Calculated properties

r²SCAN shifted to the HSE06 gap run on SrCu3Sn4O12 [Im-3] finished: photon energy hν at the 10 per micron onset of direct absorption = 4.23 eV, coefficient of direct absorption for 589 nm light = 0.00 per μm, η_max of an ideal 0.5 μm thick solar cell (direct transitions only) = 0.9 %
r²SCAN+rVV10 run on K3Bi3ZrS8 [R-3m] finished: density-of-states mass of conduction electrons = 0.75 m₀, conduction band effective density of states Nc at 300 K = 1.6e+19 per cm³, energy separation to the next conduction band = 0.42 eV, hole effective mass = 0.98 m₀, mdh* = 8.1 m₀, hole effective density of states (Nv) at 300 K = 5.8e+20 per cm³
DFT-r2SCAN run on Bi6CrO12 [R-3] finished: average volume per atom = 14.7 Å^3/atom
DFT-HSE06 run on 4H-SiC, B(Si)–S(C) finished: pairing energy (energy cost of separating the pair) for Fermi level at the valence band maximum = 1.91 eV, pairing energy (energy cost of separating the pair) for Fermi level in the middle of the gap = 2.20 eV, pairing energy (energy cost of separating the pair) for Fermi level at the conduction band minimum = 1.35 eV, pairing energy (energy cost of separating the pair) for neutral pair from neutral constituents = 4.19 eV
DFT-r2SCAN run on Pd3Pt2In [No. 11] finished: CIE L* = 84, a* (CIELAB colour) = 0.00, CIELAB yellow-blue coordinate b* = 5, colour coordinate C* (CIELAB) = 5
DFT-HSE06 run on ScNbO4 [C2/c] finished: calculated min. direct gap = 5.06 eV, calculated band gap with SOC = 4.92 eV [expt.: ScNbO4 (monoclinic wolframite-type, P2/c): band gap 4.8 eV (powder, UV-vis diffuse reflectance)]
r²SCAN+rVV10 run on RbCeAuTe3 [No. 63] finished: energy offset between the first and second valence bands = 0.12 eV
DFT-r2SCAN run on Rh4Cu3Sb [I4/mmm] finished: K0 = 207 GPa
DFT-r2SCAN run on CdMgSSe [No. 156] finished: softest optical mode frequency at q = 0 (negative if unstable) = 25.84 cm^-1
rigid-ion Morse (force field) run on SrAl2TiO6 [No. 148] finished: softest optical mode frequency at q = 0 (negative if unstable) = 110.2 cm^-1
r²SCAN+rVV10 run on Pt2Si3(10-10) [P63/mmc] on top of WC(10-10) [P-6m2] finished: work of separation per unit area = 3.04 J m-2, d_min (film–substrate) = 1.82 Å, junction contact potential = -0.466 eV
DFT-r2SCAN run on LaMg5 [Cmmm] finished: imaginary part of the interband dielectric function at 3 eV = 9.4, imaginary part of the interband dielectric function at 5 eV = 3.2
r²SCAN+rVV10 run on CdTe [No. 58] finished: average volume per atom = 34.0 Å^3/atom [expt.: CdTe (F-43m): volume 34.01 Å³/atom (diffraction)]
r²SCAN+rVV10 run on ZrGeTeSe3 [No. 36] finished: in-plane electron mass = 0.38 m₀, density-of-states mass of conduction electrons = 0.75 m₀, conduction band effective density of states Nc at 300 K = 1.6e+19 per cm³, energy separation to the next conduction band = 0.00 eV, hole effective mass = 0.60 m₀, in-plane hole mass = 0.51 m₀
DFT-r2SCAN run on RbAsCl4 [No. 5] finished: average volume per atom = 32.8 Å^3/atom
r²SCAN+rVV10 run on Ag3BiCl7(001) surface [No. 8] (remark: may be polar) finished: surface energy per unit area = 0.21 J m-2